First-principles data

A (100) film of WRh2Cu (about 8 Å thick ({110} on the underlying tetragonal axes), with Co for the outermost Cu) was studied in DFT-PBEsol, where its average DOS within approximately ±0.2 eV of the Fermi level equals 1.267 states/eV per atom, its spin polarisation in the vicinity of the Fermi level equals -14.34 % and its maximum local spin moment equals 1.351 Bohr magnetons.
Within DFT-r2SCAN, rhombohedral LaSc2Pd4Zn (R-3m, no. 166) is found to have a mean Bader charge on lanthanum atoms of 1.53 e, a mean Bader charge on scandium atoms of 1.58 e, a mean Bader charge on palladium atoms of -1.23 e and a mean Bader charge on zinc atoms of 0.23 e.
Within DFT-r2SCAN, RhZn15 (P-6m2) (remark: metallic, and in good metals electrons carry most of the heat) is found to have a K/G of 2.16, a longitudinal sound velocity of 4.63 km/s, a transverse sound velocity of 2.48 km/s, a Debye sound velocity vD of 2.77 km/s, a Debye temp. of 343 K and an amorphous limit of the lattice thermal conductivity of 0.92 W m⁻¹ K⁻¹.
Within r2SCAN+rVV10 shifted to the HSE06 gap, C8H19ClGaN (P-1) is found to have a static refractive index n(0) of 1.63, an ε∞ of 2.65, a n at 589 nm of 1.65, a long-wavelength refractive-index anisotropy of 0.039, an optical birefringence at 589 nm of 0.044 and an Abbe number (νd) of 52.
Within HSE06 + spin-orbit coupling, electrons in PtIn6Si2O9 (Fm-3m) is found to have a maximum S²σ/τ at 300 K of 7.9 ×10¹⁰ W/(m K² s), a maximum S²σ/τ at 600 K of 21 ×10¹⁰ W/(m K² s) and a maximum S²σ/τ at 900 K of 37 ×10¹⁰ W/(m K² s).
Within DFT-r2SCAN, tetragonal Y4AgAl3 (P4/mmm, no. 123) is found to have a spectral extent of optical hyperbolicity of 0.00 eV and an average imaginary part of the interband relative permittivity (800–2500 nm) of 28.
a rhombohedral RbDyS2(10-14)/cubic InAs(110) junction was studied in r2SCAN+rVV10 with HSE06 band edges (remark: 4f levels left out), where its valence band offset ΔEv (positive if lower in InAs) equals -1.18 eV and its conduction band offset ΔEc (positive if lower in InAs) equals 1.67 eV.
tetragonal La2AgPtGa4Al8 (I4/mmm, no. 139) was studied in DFT-PBEsol, where its wavenumber of the lowest-lying optical phonon at the Brillouin zone centre (negative if imaginary) equals 74.91 cm-1.
Within r2SCAN+rVV10, orthorhombic Sr3GaP3 (Cmce, no. 64) is found to have a volume per atom of 26 Å3/atom. When it is measured, the volume is 26.57 Å³/atom (200 K, diffraction).
Within r2SCAN with HSE06 band edges, the Si vacancy in tetragonal Cu2BeSiSe4 (I-42m, no. 121) (Δμ at the growth limit of lowest defect ΔHf) (remark: further charges may be stable) is found to have a formation energy E_f of the defect with charge +2 for a Fermi level at the top of the valence band of 3.19 eV, a formation energy E_f of the defect with charge +1 for a Fermi level at the top of the valence band of 3.25 eV, a formation energy E_f of the defect with charge 0 for a Fermi level at the top of the valence band of 3.32 eV, a formation energy E_f of the defect with charge -2 for a Fermi level at the top of the valence band of 4.38 eV and a formation energy E_f of the defect with charge -4 for a Fermi level at the top of the valence band of 7.11 eV.
orthorhombic Dy2Ni3B6 (Cmmm, no. 65) was studied in DFT-r2SCAN, where its shear modulus equals 148 GPa, its elastic modulus equals 356 GPa, its Poisson's ratio (μ) equals 0.20, its ρ equals 8.20 g/cm3, its hydrostatic bulk modulus equals 199 GPa and its elastic anisotropy index Aᵁ equals 0.07.
Within DFT-r2SCAN, monoclinic RbNdW2O8 (C2/c, no. 15) is found to have a Rb-site Vzz of 2.11 ×10²¹ V/m², an EFG asymmetry parameter η at the Rb site of 0.56, a Rb quadrupolar coupling constant CQ (absolute value) of 6.82 MHz, a Rb NQR frequency ν_NQR (highest line) of 3.59 MHz, a W-site Vzz of 32.3 ×10²¹ V/m² and an EFG asymmetry parameter η at the W site of 0.72.
tetragonal Nb8V (I4/mmm, no. 139) was studied in r2SCAN, for the best-conducting or the mean polarisation (remark: above a zero of ε1 at 3.89 eV that is too damped to count), where its lowest plasmon energy (best-conducting or mean polarization) equals 10.70 eV.
Zn2MoO4(TeO3) (P21) was studied in DFT-r2SCAN, where its ε∞ equals 3.82, its ionic dielectric constant ε_ion equals 6.46, its refr. index equals 1.95, its optical birefringence equals 0.071, its reflectance in the transparent region below the gap equals 0.104 and its electronic part of the polarisability (αel) equals 18.0 Å³ per formula unit.
Within DFT-r2SCAN, LaHO2 (P21/m) is found to have a wavenumber of the lowest-lying optical phonon at the Brillouin zone centre (negative if imaginary) of -173.4 cm-1, an average electronic part of the relative permittivity of 3.622 and a n∞ (orientational average) of 1.903. Experimentally, LaHO2 (P21/m) has a refractive index of 1.798 (at 589 nm, mean index, hydrothermally grown).
Within DFT-r2SCAN, orthorhombic Ba4GaSi3 (Pmm2, no. 25) is found to have a silicon 3p occupation number per atom of 3.6 and an occupied Si 3p band centre relative to EF of -2.03 eV.